Calculated properties

1. monoclinic Pa$_2$NaK$_3$Se$_6$ (C2/m, no. 12): r2SCAN+rVV10 electron effective mass along b 8.8 m₀, effective electron mass at 2° to the c direction 17 m₀
2. orthorhombic Al$_5$InSc$_2$ (Amm2, no. 38): r²SCAN scandium 3d density of states at the Fermi energy per eV per scandium atom 0.74, indium 5s density of states at the Fermi energy per eV per indium atom 0.071, indium 5p density of states at the Fermi energy per eV per indium atom 0.24, aluminum 3p density of states at the Fermi energy per eV per aluminum atom 0.26
3. Co2FeSi (Fm-3m), +1.8% shear strain between [001] and [110]: r²SCAN magnetic moment 1.50 μ_B/atom [experiment: unstrained Co2FeSi (Fm-3m): saturation moment per atom 1.482 μB (powder, 4.2 K, SQUID magnetometry)]
4. tetragonal Au$_2$BrI (P$\bar{4}$2$_1$m, no. 113): rVV10 computed minimum direct band gap 1.282 eV
5. monoclinic Zn$_2$Ge$_2$AsP$_3$ (C2, no. 5): r²SCAN powder SHG coefficient 86.4 pm/V, maximum SHG coefficient d for parallel pump and harmonic polarizations 123 pm/V, Miller's delta 0.083 pm/V
6. orthorhombic Fe$_5$Si (Cmmm, no. 65), (010) face, thickness t = 17.7 Å: HSEsol (remark: doubtful) E$_{vac}$ − E$_F$ 5.13 eV
7. orthorhombic NbHf$_2$C$_3$ (Pnma, no. 62): r²SCAN electronic density of states N(E$_F$) with SO coupling 0.24 per eV per atom, cohesion energy calculated with SO coupling 7.82 eV per atom
8. PdSi3P4 (I-42m): r²SCAN strongest infrared line wavenumber 493 cm-1, integrated intensity of the strongest infrared absorption band 1330 km/mol, infrared intensity sum 3156 km/mol, frequency of the highest polar LO mode 519 cm-1
9. tetragonal Ni$_8$Nb (I4/mmm, no. 139): SevenNet-l3i5 (machine-learned potential) compression modulus 193 GPa
10. monoclinic Bi$_3$PtNi (P2$_1$/m, no. 11): r2SCAN+rVV10 electronic DOS in a window of about ±0.2 eV centered on the Fermi energy 0.474 states/eV per atom
11. tetragonal Ca$_4$Sb$_2$Te (I$\bar{4}$2d, no. 122): r2SCAN + SOC intrinsic carrier concentration at 900 K 3.5e+16 cm^-3
12. orthorhombic Zn$_3$MgO$_4$ (Pmn2$_1$, no. 31), O$_{\mathrm{i}}$ defect: r2SCAN with HSE06 band edges E(0/+1) - E$_{VBM}$ 0.85 eV, donor ionization energy (0/+1) 2.35 eV, E(-2/0) - E$_{VBM}$ 2.91 eV, E$_{CBM}$ - E(-2/0) 0.29 eV
13. monoclinic YbGeBr$_4$ (P2/m, no. 10): r2SCAN+rVV10 energy above the convex hull 68 meV atom⁻¹, atomization energy per atom 3.41 eV per atom, crystallographic density D$_x$ 5.16 g cm⁻³, formation energy with SOC -1.352 eV per atom
14. orthorhombic Rh$_2$NiLa$_2$Si$_3$ (Amm2, no. 38): r²SCAN ΔE$_f$ -1.00 eV per atom
15. CaLaPt4Sn2 (P-6m2): r²SCAN intensity reflection coefficient at 450 nm 40 %, intensity reflection coefficient at 550 nm 45 %, intensity reflection coefficient at 633 nm 51 %, intensity reflection coefficient at 650 nm 53 %
16. Ti in place of Ni at the interface of NiGe(101) on Ge(111), 1.79×10¹⁴ per cm²: HSE06 (remark: a coarse k-mesh; an idealized interface; the same calculation in r2SCAN failed its lab check) change in electron barrier height upon doping 0.10 eV
17. rhombohedral ScY$_3$Ba$_3$Se$_8$ (R$\bar{3}$m, no. 166): r2SCAN+rVV10 ρλ product along the least favorable axis 34.3 ×10⁻¹⁶ Ω m²
18. tetragonal Sc$_5$Sb$_4$S (I4/mmm, no. 139), (100) face, thickness t = 6.0 Å: HSEsol (remark: doubtful: it includes the strain energy of another functional's geometry) surface energy σ 1.24 J m⁻²
19. Pm-3m LaZn(100) on I-4 ZnGa2Te4(100): r2SCAN+rVV10 with HSE06 band edges (remark: this method failed a lab check: a barrier's change between two metals on one substrate) n-SBH 0.67 eV, p-SBH 0.87 eV
20. In2Ga2Se3Te (Cm): LDA (remark: doubtful: it includes the strain energy of another functional's geometry) ΔE$_f$ -0.42 eV per atom
21. YU2O6 (Imm2): HSE06 computed bandgap 1.73 eV
22. orthorhombic In$_5$Cu$_2$Ca (Immm, no. 71): r²SCAN first-neighbor distance r(Cu–In) 2.59 angstrom, first-neighbor distance r(Ca–Cu) 3.43 angstrom
23. trigonal Sn$_2$Ru$_3$Sc (P$\bar{3}$m1, no. 164), 99Ru Mössbauer effect: r²SCAN mean isomer shift δ with respect to metallic ruthenium -0.65 mm/s
24. monoclinic Bi$_4$In$_2$MgBa$_2$ (C2/m, no. 12): r2SCAN+rVV10 ε$_1$ at 633 nm 9.9, Im(ε) at 633 nm 20